ordered AgCl0.75Br0.25 [I-42m], +1.5% strain along the [001] axis, no transverse cell relaxation by DFT (PBEsol) -> lowest zone-centre optic mode frequency (negative when imaginary) 20.74 cm^-1
EuNiAl9 [P6_3/mmc] by r2SCAN meta-GGA -> nearest-neighbour Ni–Al distance 2.47 Å, nearest-neighbour Eu–Al distance 3.29 Å
ordered LiSe0.75S0.25 [P3m1], [0001]–[11-20] shear strain: +5.4% by r2SCAN meta-GGA (remark: without LO-TO splitting) -> top zone-centre optical mode 357 cm^-1
ZnBiInS4 [Imma], V_In^0 center, vs. pure elements, 28 atoms/cell by r2SCAN+D4 (remark: doubtful: it includes the strain energy of another functional's geometry) -> formation energy 4.67 eV
Cr2O3 [R-3c] by vdW-DF-cx -> mean atomic volume 9.4 Å³ per atom [measured: volume = 9.64 Å³/atom (diffraction)]
Ba5Nb2O9(O2) [C2/c] by HSE06 hybrid DFT -> magnetization M 0.00 μB per atom
Ni2PdS4 [Fd-3m] by r2SCAN meta-GGA -> d(log moment)/d(log volume) 8.14, K 120 GPa
TaRhGa2 [P4/mmm] by r2SCAN meta-GGA -> avg. Bader charge (Ta) 0.56 e, avg. Bader charge (Rh) -0.76 e, avg. Bader charge (Ga) 0.10 e